Calculated properties

formula & symmetry & system & method & result & expt. \\
\hline
Ba2YbNbO6 & Fm-3m & - & r²SCAN & formation energy -3.30 eV per atom & - \\
PaAs & Fm-3m & - & r2SCAN+rVV10 & net magnetic moment 0.00 μB per atom & - \\
Li2Cu2Nb5S10 & Cm & no spin & r2SCAN+rVV10 & density 4.68 g/cm³; cohesive energy 5.25 eV/atom; states at Fermi level 0.20 per eV per atom & - \\
PbSnO3 & R-3 & - & HSE06 with spin-orbit coupling & calculated band gap 4.15 eV & PbSnO3 (Fd-3m): band gap 2.8 eV (powder, UV-vis diffuse reflectance) \\
rhombohedral KNaCu5P3 & R3m & - & r2SCAN+rVV10, for the best-conducting or the mean polarisation & energy of the lowest plasmon for the best-conducting or the mean polarisation 1.69 eV & - \\
rhombohedral TlSr2NbO6 & R-3 & - & a calculation of effective masses (r2SCAN on HSE06's structure, without spin-orbit coupling) & mean hole mass 1.26 mₑ; density-of-states mass of the electrons 0.92 mₑ; electron mass in the lightest direction 0.45 mₑ; electron mass in the heaviest direction 0.46 mₑ; electrons' distance to the next band at their edge 1.56 eV; density-of-states mass of the holes 4.58 mₑ & - \\
layered LiCoO2 & - & - & PET-OMAD-S (machine-learned potential) & elastic constant C44 50.83 GPa; Poisson's ratio (Hill average) 0.259; longitudinal speed of sound in a polycrystal 7.303 km/s; transverse speed of sound in a polycrystal 4.166 km/s; elastic Debye temperature 692.3 K & Poisson's ratio 0.24 (pulse-echo ultrasound), longitudinal speed of sound 6.96 km/s (roughly, at 95% of full density, by pulse-echo ultrasound, on a textured polycrystal), transverse speed of sound 4.09 km/s (roughly, at 95% of full density, by pulse-echo ultrasound, on a textured polycrystal) \\
PdBr2F & Immm & - & r2SCAN+rVV10 & formation energy -0.66 eV per atom & - \\